DFT results

[r2SCAN meta-GGA] HfAl [P4/mmm]: ΔEf = -0.39 eV atom⁻¹; vs experiment: HfAl (Cmcm): formation enthalpy = -79.79 kJ/mol, or -0.4135 eV/atom (direct synthesis calorimetry)
[r2SCAN+rVV10] Tl3ICl2 [Immm]: ΔEf = -1.00 eV atom⁻¹
[SevenNet-l3i5 (machine-learned potential)] BaSrPb4O6 [Amm2]: ΔEf = -1.63 eV atom⁻¹
[r2SCAN+rVV10] Ra(OH)2·3H2O [Pnma]: ΔEf = -1.40 eV atom⁻¹
[r2SCAN meta-GGA] Rb3Na4Au4 [Immm]: ΔEf = -0.25 eV atom⁻¹
[r2SCAN meta-GGA] Pd6PtGa2 [Fmmm]: ΔEf = -0.42 eV atom⁻¹
[r2SCAN meta-GGA] La3Y13O24 [P1]: ΔEf = -3.82 eV atom⁻¹
[r2SCAN meta-GGA] Y2Rh2Al [Immm]: ΔEf = -0.94 eV atom⁻¹
[r2SCAN+rVV10] Sr2IrH5 [I4mm] (remark: doubtful: it includes the strain energy of another functional's geometry): ΔEf = -0.71 eV atom⁻¹
[r2SCAN meta-GGA] MgHfAl [Imma]: ΔEf = -0.14 eV atom⁻¹
[r2SCAN meta-GGA] Fe3AlSi2 [P-3m1]: ΔEf = -0.28 eV atom⁻¹
[r2SCAN+rVV10] C12H10O2 [P21/c]: ΔEf = 0.04 eV atom⁻¹
[DFT-LDA] CdI2-type ferrous iodide: ΔEf = 0.04 eV atom⁻¹; vs experiment: formation enthalpy = -104.6 kJ/mol, or -0.3614 eV/atom (C6, 298 K)
[r2SCAN meta-GGA] Ti3NbSi2 [Cmme]: ΔEf = -0.71 eV atom⁻¹
[DFT-LDA] Ba2IrCuIn4 [Amm2] (remark: doubtful: it includes the strain energy of another functional's geometry): ΔEf = -0.34 eV atom⁻¹
[r2SCAN meta-GGA] TiGeO4 [Cmmm]: ΔEf = -2.56 eV atom⁻¹
[r2SCAN meta-GGA] La2BC2 [C2/m]: ΔEf = -0.43 eV atom⁻¹
[r2SCAN meta-GGA] Heusler Cu2ZrAl [Fm-3m]: ΔEf = -0.39 eV atom⁻¹
[r2SCAN meta-GGA] Rb2Li5B7O14 [Ama2]: ΔEf = -2.53 eV atom⁻¹
[r2SCAN+rVV10] Zr4AsTe5 [C2/m]: ΔEf = -1.11 eV atom⁻¹
[r2SCAN meta-GGA] FrBr2 [C2/m]: ΔEf = -1.48 eV atom⁻¹
[DFT (PBEsol)] YReFe4 [F-43m]: ΔEf = 0.13 eV atom⁻¹
[HSE06 hybrid DFT] Sc3CoAu2 [P4/mmm]: ΔEf = -0.75 eV atom⁻¹
[r2SCAN meta-GGA] La3Ti2N6 [I4/mmm]: ΔEf = -1.63 eV atom⁻¹